Computed values

* orthorhombic Ni₈AlAs₂ (Immm, #71): r2SCAN per-atom electron population of the occupied As(4p) states 3.8, occupied As 4p band center relative to the Fermi level -5.59 eV
* Mg2CdSeS2 (Cmc21), Ag on Mg's site: the study of a defect in DD-RSH-CAM (with r²SCAN+rVV10's lattice and size correction) donor level below the CBM (DD-RSH-CAM) 3.45 eV, defect acceptor ionization energy E_A − E_V from DD-RSH-CAM 1.42 eV, depth of the deepest CTL from the closest band edge (DD-RSH-CAM functional) 1.42 eV
* monoclinic KFeSe₂ (C2/c, #15): r²SCAN+rVV10 maximum local spin magnetic moment μ_spin within a sphere 3.31 μ_B [observed: ordered moment 3 μB (powder, for Fe, neutron diffraction)]
* tetragonal Y₂PdCu₃Ge₄ (P4̄m2, #115): r2SCAN lightness in the CIE L*a*b* color space 77, a* coordinate in CIELAB color space 2, b* coordinate in CIELAB colour space 1, CIELAB chroma C* 2
* triclinic C₁₄H₁₈Cl₂CrN₂ (P1̄, #2): r²SCAN+rVV10 shifted to the HSE06 gap RI at 589 nm (vibration direction 31° from b) 1.61, n(589 nm) at 50° from the a axis 1.82, n(589 nm) at 46° from the a axis 1.83
* monoclinic WPd₆Pt₂ (C2/m, #12): r2SCAN formation enthalpy -0.2 eV atom⁻¹
* Y2Co3Al9 (C2/c): r2SCAN DOS at E_F 0.41 per eV per atom
* orthorhombic Sr₂CaAsN (Imma, #74), conduction electrons: r²SCAN + SOC (remark: The undoped crystal's own electrons and holes change the coefficient by 10 μV/K or more up to 10¹⁸ per cm³ at 900 K, and the second set's often at heavier doping and lower temperature too. Those values hang on the gap, and on giving electrons and holes the same relaxation time. r2SCAN usually makes a gap too narrow. HSE06 gives these bands a gap of 1.09 eV) maximum S²σ/τ at 300 K for abs(S) ≥ 100 μV/K 2.1 ×10¹⁰ W/(m K² s), maximum S²σ/τ at 600 K for abs(S) ≥ 100 μV/K 6.0 ×10¹⁰ W/(m K² s), maximum S²σ/τ at 900 K for abs(S) ≥ 100 μV/K 21 ×10¹⁰ W/(m K² s)
* tetragonal HfGeO₄ (hafnium germanate) (I4₁/a, #88): BLYP rigidity modulus μ of the isotropic aggregate 86.3 GPa, polycrystalline elastic modulus E 226 GPa, effective isotropic Poisson ratio 0.307, C11 380 GPa, C12 153 GPa, C13 118 GPa
* hexagonal RbY₃F₁₀ (P6₃mc, #186): r2SCAN calculated E_g (direct) 8.02 eV
* ZrMnFe (Imma): r2SCAN small-sphere absorption in water over the 400–700 nm range 13 μm²/μm³, small-sphere absorption in water over the 700–1350 nm range 4.2 μm²/μm³
* orthorhombic YGe (Pnma, #62), (100)-oriented surface, Y termination above Ge: r2SCAN directionally averaged tensile surface stress 0.8 N/m
* trigonal BiB₂O₄F (P3₂, #145), V_Bi defect, growth conditions giving the lowest defect formation energy: r²SCAN with HSE06 band edges (remark: further charges may be stable) defect formation energy ΔH_D,q (q = +2, E_F = E_V) 2.29 eV, defect formation energy ΔH_D,q (q = +1, E_F = E_V) 3.31 eV, defect formation energy ΔH_D,q (q = 0, E_F = E_V) 4.92 eV, defect formation energy ΔH_D,q (q = -1, E_F = E_V) 6.72 eV, defect formation energy ΔH_D,q (q = -2, E_F = E_V) 8.34 eV, defect formation energy ΔH_D,q (q = -3, E_F = E_V) 10.64 eV
* rhombohedral Mg₂Zn₂S₃Se (R3m, #160): PET-OMAD-S (machine-learned potential) formation enthalpy -1.0 eV atom⁻¹
* Rb2LaNb2O7 (Cmcm): r2SCAN ε_1 at 633 nm 2.7, dielectric loss factor ε″ at 633 nm wavelength 0.53
* monoclinic Sr₃FeSb₂O₉ (C2/m, #12): r²SCAN+U per-atom electron population of the occupied O(2p) states 5.2, occupied O 2p band center relative to the Fermi level -4.31 eV
* rhombohedral LaRu₂PdGa₄ (R3̄m, #166): r2SCAN interband ε_2 at 3 eV 11, interband ε_2 at 5 eV 6.3
* Heusler Co₂TiSi: r2SCAN largest local moment 1.17 μ_B, magnetization 0.50 T, magnitude of the spin polarisation of the Fermi-level density of states 100 %, magnetic energy difference ΔE = E_other − E_FM (lowest-energy other order) 144 meV per magnetic atom [observed: saturation moment per atom 0.49 μB (L2_1 Heusler, 5 K, SQUID magnetometry)]
* tetragonal CoCr₂O₆ (P4₂/mnm, #136): r2SCAN cell volume per atom 9 A^3/atom
* strontium hafnate (001) (Pnma) grown on tin dioxide (100) (P4₂/mnm): r²SCAN+rVV10 work of separation per unit area 2.33 J m-2, shortest film–substrate distance 1.99 Å, interface dipole -1.46 eV
* tetragonal CaAg₂SnS₄ (I4̄2m, #121): optB88-vdW (remark: doubtful: it includes the strain energy of another functional's geometry) formation enthalpy -0.8 eV atom⁻¹
* orthorhombic TiZn₁₆ (Cmcm, #63): r2SCAN second-order elastic constant C44 37.1 GPa, second-order elastic constant C55 50.6 GPa, second-order elastic constant C66 39.6 GPa
* rhombohedral CuTaO₃ (R3̄, #148), holes in the valence band: r²SCAN + SOC (remark: The undoped crystal's own electrons and holes change the coefficient by 10 μV/K or more up to 10¹⁸ per cm³ at 900 K, and the second set's often at heavier doping and lower temperature too. Those values hang on the gap, and on giving electrons and holes the same relaxation time. r2SCAN usually makes a gap too narrow. HSE06 gives these bands a gap of 2.93 eV; The holes are so heavy that they may hop rather than move in bands, which the calculation assumes) thermopower S with 1e+18 carriers/cm³ at 300 K 857 μV/K, thermopower S with 1e+19 carriers/cm³ at 300 K 659 μV/K, thermopower S with 1e+20 carriers/cm³ at 300 K 460 μV/K, thermopower S with 1e+21 carriers/cm³ at 300 K 262 μV/K
* triclinic Lu₂ScCuO₆ (P1̄, #2): r2SCAN cell volume per atom 12 A^3/atom